DFT results

Ga10 Lu5 O24 Sc1 (I4122) by HSE06 → theoretical least direct gap 5.25 eV
Ni1 Zr2 (I4/mcm), at a pressure of 3 GPa by PBEsol → resistivity at 300 K 61.6 μΩ cm
Mn2 Ni1 Sb1 (P4/nmm) by r2SCAN+rVV10 → largest atomic moment 3.89 μB, magnetisation 0.20 T, size of the spin polarisation at Fermi level 28 %, lead of parallel spins over the best other order -42 meV per magnetic atom
Si4 Ta3 Zr2 (P21/c) by r2SCAN+rVV10 → theoretical band gap 0.00 eV
stishovite (silicon dioxide), [110] axis strained uniaxially by -1.2% by BKS (force field) → volume 7.6 Å³ per atom [expt.: unstrained SiO2 (P42/mnm): volume = 7.75 Å³/atom (diffraction)]
Cl2 H2 O2 Se1 (P1) by r2SCAN+D4 → net moment 0.00 μB per atom
Cu1 I1 P4 S3 (P-1) by r2SCAN+rVV10 → volume 24.9 Å³ per atom
Br6 Li1 Mn1 Ru1 (C2) by r2SCAN+U+rVV10 → density 4.57 g/cm³, energy above competing phases 47 meV/atom
B1 Ca3 N3 (P4/mmm), biaxially strained by -2.4% in the (001) plane by MS2 → volume 14.2 Å³ per atom [expt.: unstrained B1 Ca3 N3 (P4/mmm): volume = 14.78 Å³/atom (diffraction)]
Cs1 Se3 Y1 Zn1 (Cmcm) by r2SCAN+rVV10 (remark: without LO-TO splitting) → top optical phonon 240 cm⁻¹
potassium hexabromoosmate(IV) (I4/mmm) by r2SCAN+rVV10 → volume 29.8 Å³ per atom [expt.: K2OsBr6 (Fm-3m): volume = 30.35 Å³/atom (diffraction)]
Bi1 S3 Sb1, freestanding sheet by PBEsol → mean distance to the nearest neighbour 2.724 Å, height between the outermost atoms 6.534 Å, lattice constant a 3.924 Å, mean distance from the S site to its first shell of neighbours 2.798 Å
CaCu2Ga2 (I4/mmm) by PBEsol → net moment 0.00 μB per atom
inverse perovskite Ti3InC by PBEsol → highest zone-centre vibration of the computed cell 663.0 cm⁻¹, Poisson's ratio (Hill average) 0.240, longitudinal speed of sound in a polycrystal 6.959 km/s, transverse speed of sound in a polycrystal 4.067 km/s, elastic Debye temperature 547.0 K
Lu2HgF8 (Cmcm) by HSE06 → theoretical least direct gap 4.44 eV, theoretical band gap with spin-orbit coupling 3.99 eV, density 6.32 g/cm³, energy above competing phases 41 meV/atom
ordered AlP0.5As0.5 (I-42d) by LDA → transverse speed of sound in a polycrystal 3.758 km/s, elastic Debye temperature 450.3 K
LuTeCl (Pmmn) by vdW-DF3-opt2 → volume 30.9 Å³ per atom
Cd2 Mg1 Te3 (I-4m2) by PBE → energy of formation -0.60 eV per atom
dilithium cuprate (Immm) by HSE06 → net moment 0.00 μB per atom [expt.: saturation moment per atom = 0.198 μB (single crystal, in a saturating field, 1.45 K, pulsed-field magnetization to 60 T)]
indium monobismuthide (P4/nmm) by PBE → volume 31.3 Å³ per atom [expt.: volume = 29.88 Å³/atom (diffraction)]
Lu2 Pt1 (Pnma) by r2SCAN → density 13.06 g/cm³, energy above competing phases -57 meV/atom, cohesive energy 5.83 eV/atom, states at Fermi level 0.79 per eV per atom
Ag1 Al2 Ti1 (P4/mmm) by PBEsol → energy of formation -0.33 eV per atom
Ca1 Fe2 Mn1 O6 (Amm2) by r2SCAN+U (remark: the magnetic order is undecided) → net moment 0.00 μB per atom
Mn2RhH (I-4m2) by r2SCAN → root-mean-square Fermi velocity 3.35 10⁵ m/s, excess of the majority spin's squared plasma frequency over the minority's 0.0 eV²
Ba1 Na2 Ni1 Si3 (Cmcm) by r2SCAN+rVV10 → energy of formation -0.26 eV per atom
NaHF2 (R-3m) by PBEsol → bulk modulus 35 GPa
dysprosium oxide chloride (R-3m) by r2SCAN+rVV10 (remark: 4f levels left out) → theoretical excess of a free layer's least direct gap over its band gap 0.33 eV, depth of a free layer's highest filled level below the vacuum's 8.35 eV, step in the vacuum level across a free layer 0.00 eV, theoretical excess of a free layer's band gap over the crystal's 0.11 eV, exfoliation energy 13.4 meV/Å²
rock-salt KBr (Fm-3m), at 6 GPa by HSE06@PBE → theoretical smallest direct gap 6.313 eV [expt.: KBr (Fm-3m) at ambient pressure: band gap = 7.4 eV]
B1 Ir1 Lu1 Ni1 (C2) by PBE → net moment 0.00 μB per atom
F4 O3 S2 (P1) by r2SCAN+D4 → theoretical least direct gap 4.26 eV
YIrP (P-6m2), no spin by r2SCAN → energy of formation -1.29 eV per atom
As1 Fe1 Rb1 (P4/nmm) by r2SCAN → volume 33.0 Å³ per atom